LDA predicts that Pb3Y2MoO9 in P-3m1 (remark: doubtful: it includes the strain energy of another functional's geometry) has a ΔHf of -2.49 eV atom⁻¹.
r2SCAN predicts that antifluorite Li2S in Fm-3m has a ΔHf of -1.52 eV atom⁻¹. Experiment gives it a formation enthalpy of -441.4 kJ/mol, or -1.525 eV/atom (298 K).
r2SCAN predicts that CuIF6 in P3m1 has a ΔHf of -1.48 eV atom⁻¹.
LAK predicts that rhombohedral FeF3 in R-3c (remark: not the ground state; doubtful: it includes the strain energy of another functional's geometry) has a ΔHf of -2.78 eV atom⁻¹. Measurements on it find a formation enthalpy of -1041.8 kJ/mol (D0_12, 298 K).
r2SCAN+rVV10 gives CdTh4Te3 in Im-3m a ΔHf of -0.88 eV atom⁻¹.
SCAN+rVV10 gives AgBr4 in C2/m (remark: doubtful: it includes the strain energy of another functional's geometry) a ΔHf of -0.33 eV atom⁻¹.
r2SCAN+rVV10 predicts that K3CdCl5 in I4/mcm has a ΔHf of -1.97 eV atom⁻¹.
PBEsol gives Y2Ru3Pt in R-3m a ΔHf of -0.51 eV atom⁻¹.